crystal; space group; theory; theoretical least direct gap [eV]; theoretical band gap with spin-orbit coupling [eV]; measured
LaAlO3 (LAO); #2; HSE06; 6.02; 6.02; "LaAlO3 (R-3c): band gap = 5.6 eV (single crystal, optical measurement); LaAlO3 (perovskite): band gap = 5.6 eV (d-state bandgap)"